Computed values

## CaMg₂Zn₁₂GeF₃₂ in C2, No. 5
r²SCAN+rVV10 results
mean atomic volume: 12 A^3/atom

## Nd2Be2SiO7 in P-421m
r²SCAN results
mean atomic volume: 11 A^3/atom
measured: volume = 11.31 Å³/atom (diffraction)

## Pd₃Pt₃Zn₂ in Pmmm, No. 47
r²SCAN results
mean atomic volume: 15 A^3/atom

## Cu2ZnIn2S5 in Cm
GGA-PBEsol results
mean atomic volume: 20 A^3/atom

## Cu2ZnGeTe4 in I-42m
r²SCAN+rVV10 results
mean atomic volume: 27 A^3/atom

## Ni₃AgN in Pm3̄m, No. 221, (001) plane strained biaxially by +1.5%
GGA-PBEsol results
mean atomic volume: 11 A^3/atom

## Mg₂LaPd₂ in Fmmm, No. 69
GGA-PBEsol results
mean atomic volume: 21 A^3/atom

## ZrW2O8 in P213
HSE results
mean atomic volume: 18 A^3/atom
measured: volume = 17.44 Å³/atom (diffraction)

## MnRh in Pm3̄m, No. 221, (110) plane strained biaxially by +1.6%
CHGNet 0.3.0 (machine-learned potential) results
mean atomic volume: 14 A^3/atom
measured: unstrained MnRh (Pm-3m): volume = 14.10 Å³/atom (diffraction)

## TiTa4W5 in P4/mmm
r²SCAN results
mean atomic volume: 17 A^3/atom

## HfZrMnCu in F4̄3m, No. 216
r²SCAN results
mean atomic volume: 16 A^3/atom

## Zr₆NiGa₂ in P6̄2m, No. 189
r²SCAN results
mean atomic volume: 20 A^3/atom

## K₂Mg₂AsP in P4mm, No. 99, 1/1 SL
r²SCAN results
mean atomic volume: 26 A^3/atom

## KP₆ in Pm3̄m, No. 221
r²SCAN results
mean atomic volume: 32 A^3/atom

## CaPd₂Ge₂ in I4/mmm, No. 139
r²SCAN results
mean atomic volume: 19 A^3/atom

## TaVNbRu in Imma, No. 74
GGA-PBEsol results
mean atomic volume: 15 A^3/atom

## CTe₂ in Pnma, No. 62
rVV10 results
mean atomic volume: 34 A^3/atom

## GaAl₃As₃Sb in P3m1, No. 156
r²SCAN results
mean atomic volume: 24 A^3/atom

## RhIrCu₄ in P4/mmm, No. 123
BEEF-vdW results
mean atomic volume: 13 A^3/atom

## SrYAl2Ga2 in Imm2
GGA-PBEsol results
mean atomic volume: 21 A^3/atom

## SrMgOTe in P6₃mc, No. 186
r²SCAN results
mean atomic volume: 25 A^3/atom

## Y₂Pd₃Ga₉ in C2/c, No. 15
r²SCAN results
mean atomic volume: 17 A^3/atom

## Sn₂O(CN₂) in Pccn, No. 56
r²SCAN results
mean atomic volume: 17 A^3/atom

## Ca₄Mn₄Sn₃Ge in I4mm, No. 107
GGA-PBEsol results
remark: not the ground state
mean atomic volume: 23 A^3/atom